{"compound": "FeSc₂VO₆", "space_group": "P1, #1", "method": "r2SCAN+U", "modulus of elasticity in shear [GPa]": 70.4, "Young's modulus E [GPa]": 186, "Poisson coefficient": 0.32, "density ρ [g/cc]": 4.43, "bulk modulus B [GPa]": 172, "universal anisotropy index (5G_V/G_R + K_V/K_R − 6)": 0.17}
{"compound": "Ni₃Pt₄", "space_group": "R3, #146", "method": "r²SCAN", "modulus of elasticity in shear [GPa]": 68}
{"compound": "Ti₃Mo₂Pd", "space_group": "P4/mmm, #123", "method": "r²SCAN", "modulus of elasticity in shear [GPa]": 31.1, "Young's modulus E [GPa]": 88.2, "Poisson coefficient": 0.42, "density ρ [g/cc]": 7.80, "bulk modulus B [GPa]": 175, "universal anisotropy index (5G_V/G_R + K_V/K_R − 6)": 2.2}
{"compound": "alpha-WB", "space_group": "I41/amd", "method": "r²SCAN", "modulus of elasticity in shear [GPa]": 221, "Young's modulus E [GPa]": 550, "Poisson coefficient": 0.25, "density ρ [g/cc]": 15.6, "bulk modulus B [GPa]": 362, "universal anisotropy index (5G_V/G_R + K_V/K_R − 6)": 0.14, "measured": "density = 16 g/cm³ (α, tetragonal, theoretical density), bulk modulus = 381 GPa (powder, radial X-ray diffraction in a diamond anvil cell to 36 GPa); WB (β, orthorhombic Bf CrB-type, Cmcm): Young's modulus = 608 GPa"}
{"compound": "Ca2MgCu2", "space_group": "Immm", "method": "r²SCAN", "modulus of elasticity in shear [GPa]": 18.1, "Young's modulus E [GPa]": 47.4, "Poisson coefficient": 0.31, "density ρ [g/cc]": 3.35, "bulk modulus B [GPa]": 41.3, "universal anisotropy index (5G_V/G_R + K_V/K_R − 6)": 0.76}
{"compound": "PdPtGa₄", "space_group": "P4/mmm, #123", "method": "r²SCAN", "modulus of elasticity in shear [GPa]": 20.9, "Young's modulus E [GPa]": 59.4, "Poisson coefficient": 0.42, "density ρ [g/cc]": 9.26, "bulk modulus B [GPa]": 122, "universal anisotropy index (5G_V/G_R + K_V/K_R − 6)": 0.70}
{"compound": "EuAg4In8", "space_group": "I4/mmm", "method": "r²SCAN", "modulus of elasticity in shear [GPa]": 18.7, "Young's modulus E [GPa]": 50.9, "Poisson coefficient": 0.36, "density ρ [g/cc]": 8.44, "bulk modulus B [GPa]": 60.2, "universal anisotropy index (5G_V/G_R + K_V/K_R − 6)": 0.11}
{"compound": "Ba3Au2Sn2", "space_group": "C2/m", "method": "r²SCAN", "modulus of elasticity in shear [GPa]": 15.1, "Young's modulus E [GPa]": 39.6, "Poisson coefficient": 0.31, "density ρ [g/cc]": 7.08, "bulk modulus B [GPa]": 34.7, "universal anisotropy index (5G_V/G_R + K_V/K_R − 6)": 0.82}
{"compound": "Zr₂CuGe₄", "space_group": "Cmcm, #63", "method": "r²SCAN", "modulus of elasticity in shear [GPa]": 81.0, "Young's modulus E [GPa]": 199, "Poisson coefficient": 0.23, "density ρ [g/cc]": 7.39, "bulk modulus B [GPa]": 122, "universal anisotropy index (5G_V/G_R + K_V/K_R − 6)": 0.24}
{"compound": "CaB2C6", "space_group": "Cmmm", "method": "r²SCAN", "modulus of elasticity in shear [GPa]": 84, "Young's modulus E [GPa]": 210}
{"compound": "rock-salt NaF", "space_group": "Fm3̄m, #225", "method": "r2SCAN+rVV10", "modulus of elasticity in shear [GPa]": 37, "Young's modulus E [GPa]": 91, "measured": "shear modulus = 31 GPa (cubic, polycrystal, 293 K), Young's modulus = 76 GPa"}
{"compound": "HfFe4Ge6", "space_group": "I-42m", "method": "r²SCAN", "modulus of elasticity in shear [GPa]": 91.1, "Young's modulus E [GPa]": 219, "Poisson coefficient": 0.20, "density ρ [g/cc]": 8.61, "bulk modulus B [GPa]": 124, "universal anisotropy index (5G_V/G_R + K_V/K_R − 6)": 0.13}
{"compound": "MoFe₃", "space_group": "Fm3̄m, #225", "method": "r²SCAN", "modulus of elasticity in shear [GPa]": 92.6, "Young's modulus E [GPa]": 241, "Poisson coefficient": 0.30, "density ρ [g/cc]": 8.69, "bulk modulus B [GPa]": 201, "universal anisotropy index (5G_V/G_R + K_V/K_R − 6)": 0.07}
{"compound": "Bi₂NiF₈", "space_group": "C2/m, #12", "method": "r2SCAN+U+rVV10", "modulus of elasticity in shear [GPa]": 23.8, "Young's modulus E [GPa]": 63.2, "Poisson coefficient": 0.33, "density ρ [g/cc]": 7.54, "bulk modulus B [GPa]": 37.2, "universal anisotropy index (5G_V/G_R + K_V/K_R − 6)": 9.3}
{"compound": "Sr₆In₂N", "space_group": "Fm3̄m, #225", "method": "r²SCAN", "modulus of elasticity in shear [GPa]": 17, "Young's modulus E [GPa]": 41}
{"compound": "Bi₂O₂S", "space_group": "Pnnm, #58", "method": "r²SCAN", "modulus of elasticity in shear [GPa]": 30.1, "Young's modulus E [GPa]": 76.9, "Poisson coefficient": 0.28, "density ρ [g/cc]": 8.87, "bulk modulus B [GPa]": 54.1, "universal anisotropy index (5G_V/G_R + K_V/K_R − 6)": 0.97}
{"compound": "Na4NpO4(OH)3·2H2O", "space_group": "P-1", "method": "r²SCAN", "modulus of elasticity in shear [GPa]": 15.7, "Young's modulus E [GPa]": 41.1, "Poisson coefficient": 0.31, "density ρ [g/cc]": 3.46, "bulk modulus B [GPa]": 35.7, "universal anisotropy index (5G_V/G_R + K_V/K_R − 6)": 0.91}
{"compound": "CsCuS₄", "space_group": "P2₁2₁2₁, #19", "method": "r2SCAN+rVV10", "modulus of elasticity in shear [GPa]": 12.1, "Young's modulus E [GPa]": 30.4, "Poisson coefficient": 0.26, "density ρ [g/cc]": 3.53, "bulk modulus B [GPa]": 19.0, "universal anisotropy index (5G_V/G_R + K_V/K_R − 6)": 1.9}
{"compound": "Ca4ZnO5", "space_group": "C2/m", "method": "r²SCAN", "modulus of elasticity in shear [GPa]": 63, "Young's modulus E [GPa]": 162}
{"compound": "RbKSnSeS₂", "space_group": "P1̄, #2", "method": "r2SCAN+rVV10", "modulus of elasticity in shear [GPa]": 7.6, "Young's modulus E [GPa]": 19.9, "Poisson coefficient": 0.32, "density ρ [g/cc]": 3.36, "bulk modulus B [GPa]": 17.9, "universal anisotropy index (5G_V/G_R + K_V/K_R − 6)": 2.6}
{"compound": "Sc₆C₂NS₃", "space_group": "C2/m, #12", "method": "r²SCAN", "modulus of elasticity in shear [GPa]": 102, "Young's modulus E [GPa]": 245, "Poisson coefficient": 0.20, "density ρ [g/cc]": 3.76, "bulk modulus B [GPa]": 138, "universal anisotropy index (5G_V/G_R + K_V/K_R − 6)": 0.04}
{"compound": "KCoO2", "space_group": "P4/nmm", "method": "r2SCAN+U", "modulus of elasticity in shear [GPa]": 20.2, "Young's modulus E [GPa]": 55.5, "Poisson coefficient": 0.38, "density ρ [g/cc]": 3.78, "bulk modulus B [GPa]": 71.9, "universal anisotropy index (5G_V/G_R + K_V/K_R − 6)": 22, "measured": "density = 3.65 g/cm³ (tetragonal, powder, directly measured, not X-ray density)"}
{"compound": "Ca₄Cu₃Ga", "space_group": "Pmm2, #25", "method": "r²SCAN", "modulus of elasticity in shear [GPa]": 17.1, "Young's modulus E [GPa]": 44.7, "Poisson coefficient": 0.31, "density ρ [g/cc]": 3.58, "bulk modulus B [GPa]": 38.3, "universal anisotropy index (5G_V/G_R + K_V/K_R − 6)": 1.2}
{"compound": "VO(AsO₄)", "space_group": "P2₁/c, #14", "method": "r2SCAN+rVV10", "modulus of elasticity in shear [GPa]": 28, "Young's modulus E [GPa]": 66}